Within r²SCAN, LiNbO3-type ZnTiO3 (space group R3c) is found to have a Fröhlich polaron coupling constant for holes of 3.27, a hole polaron binding energy of 273 meV, a hole polaron effective mass of 5.6 m₀ and an effective LO phonon energy ħω_LO of 80 meV.

Within r²SCAN + spin-orbit coupling, Ba2Te3 (space group P-1) (remark: The undoped crystal's own electrons and holes change the coefficient by 10 μV/K or more up to 10¹⁸ per cm³ at 900 K, and the second set's often at heavier doping and lower temperature too. Those values hang on the gap, and on giving electrons and holes the same relaxation time. r2SCAN usually makes a gap too narrow. HSE06 gives these bands a gap of 1.41 eV) is found to have a thermopower S (undoped, T = 600 K) of -551 μV/K and a thermopower S (undoped, T = 900 K) of -413 μV/K.

RbBa7Ta16O48 (space group P-31m) was studied in r²SCANh, where its crystal density equals 6.93 g/cm^3 and its decomposition energy ΔE_d (compound minus competing phases) equals 44 meV atom⁻¹.

Within HSE06 with spin-orbit coupling where it matters, Zn(OH)2 (space group P2_12_12_1) is found to have an effective mass of electrons of 0.46 m₀.

Within HSE06 + spin-orbit coupling, electrons in HgC12N6H8Br2 (space group P-1) is found to have a S at carrier concentration 1e+18 cm⁻³ and T = 900 K of -722 μV/K, a S at carrier concentration 1e+19 cm⁻³ and T = 900 K of -523 μV/K, a S at carrier concentration 1e+20 cm⁻³ and T = 900 K of -324 μV/K and a S at carrier concentration 1e+21 cm⁻³ and T = 900 K of -119 μV/K.

Within PET-MAD-S 1.6 (machine-learned potential), Sr2Au6In (space group Fm-3m) (remark: without LO-TO splitting) is found to have a top zone-centre optical mode of 164 1/cm.

NaHf2VF11 (space group C2/m) was studied in r²SCAN+U, where its elastic modulus c44 equals 30.3 GPa, its elastic modulus c55 equals 57.3 GPa, its elastic modulus c66 equals 11.6 GPa, its elastic modulus c15 equals 29.6 GPa, its elastic modulus c25 equals -21.9 GPa and its elastic modulus c35 equals -53.0 GPa.

In5AlP6 (space group R3) was studied in r²SCAN, where its minimum optical phonon frequency ω_min at the Γ point (imaginary modes negative) equals 57.81 1/cm.

K3GaS3 (space group C2/m) was studied in HSE06, where its computed bandgap equals 3.85 eV.

HgZn2Te3 (space group Pm) was studied in HSE06, where its computed largest spacing between adjacent energy levels near the Fermi level equals 1.226 eV and its computed highest occupied to lowest unoccupied eigenvalue gap equals 1.226 eV.

Within r²SCAN, La5GaSn2 (space group I4/mcm) is found to have a total spin mag. moment incl. SO coupling of 2.73 μB per formula unit.

crystalline Ti3ZrC4 on amorphous HfO2 with 4.5 O/nm² between them was studied in r²SCAN (remark: a learned potential made the glass), where its work function of the metal surface exposed by separating the interface equals 4.820 eV.

A neutral Ge-on-Zn antisite in ZnGeN2 (space group R3m) (28-atom cell, from the pure elements) was studied in PBEsol+D3 (remark: doubtful: it includes the strain energy of another functional's geometry), where its E_f equals 1.15 eV.

Within r²SCAN, CaAg2 (space group Imma) is found to have an E_form of -0.28 eV per atom. In experiments on it, the formation enthalpy is -72 kJ/mol (by solution calorimetry).

Within r²SCAN+rVV10 shifted to the HSE06 gap, K3TlNp2Se6 (space group C2/m) is found to have a computed optical absorption onset relative to E_g of 0.21 eV, a photon energy at which the direct absorption coefficient reaches 10 μm⁻¹ of 2.61 eV, a direct-transition absorption coefficient α(589 nm) of 4.3 per μm and an ideal solar conversion efficiency of a 0.5 micron thick PV cell without phonon-assisted absorption of 26.7 %.

Valence-band holes in Li8Pb3 (space group R-3m) was studied in r²SCAN + spin-orbit coupling (remark: The undoped crystal's own electrons and holes change the coefficient by 10 μV/K or more up to 10²⁰ per cm³ at 300 K, up to 10²¹ at 600 K and up to 10²¹ at 900 K, and the second set's often at heavier doping and lower temperature too. Those values hang on the overlap, and on giving electrons and holes the same relaxation time. r2SCAN can close a real gap. HSE06 gives these bands no gap), where its max. power factor/τ (T = 300 K) equals 0.088 ×10¹⁰ W/(m K² s), its max. power factor/τ (T = 600 K) equals 0.42 ×10¹⁰ W/(m K² s) and its max. power factor/τ (T = 900 K) equals 1.0 ×10¹⁰ W/(m K² s).